Task: estimate the PET-OMat-S (machine-learned potential) result for orthorhombic GePtS2Se2 (space group Imm2, orthorhombic).
Answer: lowest Γ-point phonon frequency excluding acoustic modes (imaginary reported as negative) 78.33 cm-1, direction-averaged lattice contribution to the thermal conductivity at 300 K 9.290 W/(m K) and isotropic average of the lattice thermal conductivity tensor at 300 K in the absence of isotopic disorder 9.488 W/(m K)

Q: What does r2SCAN+rVV10 give for monoclinic Cu2HgSnTeSe3 (space group Cm, monoclinic)?
A: The reflectance dip wavelength is 440 nm and the reflectivity at the dip wavelength is 29 %.

Task: estimate the r²SCAN result for monoclinic Mn4Sb3 (space group C2/m, monoclinic).
Answer: formation energy -0.17 eV/atom

Q: What does GGA-PBEsol give for tetragonal CoFePtNi (space group P4mm, tetragonal)?
A: The density of states within about 0.2 eV of the Fermi energy is 1.027 states/eV per atom, the ⟨vF⟩ is 2.250 10⁵ m/s, the spin polarization P close to the Fermi level is -70.28 % and the maximum spin magnetic moment on a single atom is 2.851 μB.

Q: What does r²SCAN give for tetragonal ScMnSb2 (space group P4/nmm, tetragonal)?
A: The V/N is 22.4 A^3/atom.

Task: estimate the r2SCAN+rVV10 result for orthorhombic AuAlS2 (space group Pccm, orthorhombic).
Answer: absolute value of the nuclear quadrupole coupling constant of sulfur 8.38 MHz and highest pure quadrupole resonance frequency of sulfur 4.69 MHz

Task: estimate the r²SCAN result for tetragonal HfNi4Al3 (space group P4/mmm, tetragonal).
Answer: Hf 5d projected DOS at the Fermi level (states/eV per Hf atom) 0.64, Ni 3d projected DOS at the Fermi level (states/eV per Ni atom) 0.48 and Al 3p projected DOS at the Fermi level (states/eV per Al atom) 0.25

Q: What does PBE0 give for 1T-hafnium(IV) selenide (space group P-3m1, trigonal) (under 1.5 GPa)?
A: The calculated minimum vertical band gap is 2.818 eV.
In the lab, HfSe2 (1T, P-3m1) at ambient pressure shows a smallest direct gap of 2.02 eV (reflectivity).

Task: estimate the r²SCAN result for alpha-sodium vanadium trioxide (space group C2/c, monoclinic).
Answer: low-frequency dielectric constant 6.6
When it is measured, the static permittivity is 17 (α, single crystal, along Z).

Q: What does r²SCAN give for orthorhombic SrCaAg3 (space group Cmcm, orthorhombic)?
A: The unscreened free-carrier plasma energy ħω_p is 4.51 eV, the minimum Drude plasma frequency over polarization directions is 3.90 eV, the first (lowest) plasmon energy is 4.23 eV, the energy width of the transparent range above the plasmon is 0.00 eV, the negative of the ratio of the real to the imaginary part of the permittivity at 633 nm is 0.97 and the solar-weighted absorptance of an optically thick sample is 31 %.

Q: What does r2SCAN+rVV10 give for W2C (010) [Pbcn]/Mg3Sb2 (0001) [P-3m1] (remark: this method failed a lab check: work of separation)?
A: The work of separation is 2.53 J/m2.

Q: What does GGA-PBEsol give for trigonal Ag2Mn2TiSe6 (space group P-31m, trigonal)?
A: The formation energy is -0.45 eV/atom.